Computed values

Formula, Symmetry, Case, Theory, Remark, Result, expt.
C40H24F4N2O8Ru2, "P-1, no. 2", -, r2SCAN+rVV10, -, total magnetic moment per atom 0.01 μB/atom, -
Rb2Ag2NpTe4, "C2/m, no. 12", -, r2SCAN+rVV10, -, nearest-neighbour bond length d(Ag–Te) 2.81 Å; nearest-neighbour bond length d(Np–Te) 3.06 Å; nearest-neighbour bond length d(Rb–Te) 3.62 Å, -
FeCo5Pt6, "Immm, no. 71", -, r²SCAN, -, volume 13.5 Å3/atom, -
Li3Rh2Zn, "Fddd, no. 70", -, r²SCAN, -, imaginary part of the interband dielectric function at 0.5 eV 52; imaginary part of the interband dielectric function at 0.75 eV 36; imaginary part of the interband dielectric function at 1 eV 28; imaginary part of the interband dielectric function at 1.25 eV 26; imaginary part of the interband dielectric function at 1.5 eV 23; imaginary part of the interband dielectric function at 2 eV 22, -
Pd7Bi2Te2, "C2/m, no. 12", -, r²SCAN, -, volume 19.9 Å3/atom, -
Sc2RhAl, "Fm-3m, no. 225", -, r²SCAN, -, formation energy from the elements -0.71 eV atom⁻¹, -
FeAlO3, "R3c, no. 161", -, r2SCAN+U, -, bulk modulus B0 231 GPa, -
K3Al2As3, "P21/m, no. 11", "Se dopant on an As site (Se_{As}), Wyckoff 2e, x = 0.67, y = 0.25, z = 0.26", r2SCAN+rVV10 with HSE06 band edges, -, transition level (1−/1+) above Ev 1.64 eV; transition level (1−/1+) below Ec 0.45 eV, -
La2MgPt3Ga4, "P-4m2, no. 115", -, r²SCAN, -, density of states at the Fermi level 0.54 per eV per atom, -
BiF3, "Cmcm, no. 63", -, r²SCAN, -, nearest-neighbour bond length d(Bi–F) 2.21 Å, -
fergusonite LaNbO4, "C2/c, no. 15", -, PET-OMAD-S (machine-learned potential), -, volume 14.0 Å3/atom, volume 13.85 Å³/atom (diffraction)
HfSeS, "P21/m, no. 11", temp. 300 K, r2SCAN+rVV10, -, 3rd-order/2nd-order force ratio in percent for thermal displacements with classical statistics 17; percentage share of four-phonon interactions in the scattering of heat-conducting phonons 7; percentage contribution of tunneling to thermal conductivity 1, -
InGa3Sb4, "Pm, no. 6", -, HSE06, -, calculated largest gap near EF 0.315 eV; calculated energy separation between the highest filled and lowest empty states 0.315 eV, "Ga0.75In0.25Sb (alloy, F-43m): band gap 0.5 eV (polycrystal, 300 K, electrical and optical)"
Sr2Zn2Sn, "C2/m, no. 12", -, r²SCAN, -, stiffness coefficient c44 31.8 GPa; stiffness coefficient c55 21.8 GPa; stiffness coefficient c66 27.1 GPa; stiffness coefficient c15 0.3 GPa; stiffness coefficient c25 1.0 GPa; stiffness coefficient c35 6.5 GPa, -
SrSn2Se3, "P-3m1, no. 164", -, r2SCAN+rVV10, -, nearest-neighbour bond length d(Sn–Se) 3.02 Å; nearest-neighbour bond length d(Sr–Se) 3.09 Å, -
CsK2BS3, Pmmn, -, r2SCAN+rVV10, -, distance to the convex hull 43 meV per atom; cohesion energy 3.80 eV atom⁻¹; mass per unit volume 2.47 g/cc, -
In2TeSe2, "C2/m, no. 12", -, r2SCAN+rVV10, without LO-TO splitting, highest-frequency Γ mode without LO–TO splitting 226 cm⁻¹, -
LaRhSi2, "Cmcm, no. 63", -, r²SCAN, -, "relative increase in electrical resistivity with temperature at 300 K 0.37 % per K; ρ(77 K) 6.0 micro-ohm cm; electrical resistivity ρ at 300 K of a 8 nm wire oriented along the most favourable of the three axes 33 micro-ohm cm; current-weighted carrier mean free path ℓ (300 K) 3.9 nm; Drude relaxation time at 300 K 6.1 fs; κe (Wiedemann–Franz, 300 K) 20 W/m-K", -
Zr6PdP2, "P-62m, no. 189", -, r²SCAN, -, imaginary part of the interband dielectric function at 0.5 eV 74; imaginary part of the interband dielectric function at 0.75 eV 38; imaginary part of the interband dielectric function at 1 eV 37; imaginary part of the interband dielectric function at 1.25 eV 36; imaginary part of the interband dielectric function at 1.5 eV 31; imaginary part of the interband dielectric function at 2 eV 22, -
Hg10GeTcSe4S8, "P1, no. 1", -, r2SCAN+rVV10, -, volume 25.7 Å3/atom, -
Cmcm LaRh(010) on R-3m Bi4Te3(10-11), -, -, r2SCAN+rVV10, -, smallest cross-interface atomic separation 2.67 Å; interface dipole -1.72 eV, -
L12 ScAl3, "Pm-3m, no. 221", dilute Mn solute, r²SCAN, it replaces Sc, solution energy referenced to the solute chemical potential at saturation 0.35 eV; volume change -6.5 Å³ per solute atom; magnetic moment of the solute atom 3.6 Bohr magnetons, -
VRh4Pt4, "I4/mmm, no. 139", -, r²SCAN, -, imaginary part of the interband dielectric function at 0.5 eV 141; imaginary part of the interband dielectric function at 0.75 eV 87; imaginary part of the interband dielectric function at 1 eV 91; imaginary part of the interband dielectric function at 1.25 eV 87; imaginary part of the interband dielectric function at 1.5 eV 70; imaginary part of the interband dielectric function at 2 eV 35, -
La2SiP4, "P21/m, no. 11", -, r²SCAN, -, imaginary part of the interband dielectric function at 0.5 eV 5.1; imaginary part of the interband dielectric function at 0.75 eV 8.0; imaginary part of the interband dielectric function at 1 eV 5.3; imaginary part of the interband dielectric function at 1.25 eV 4.4; imaginary part of the interband dielectric function at 1.5 eV 3.6; imaginary part of the interband dielectric function at 2 eV 4.6, -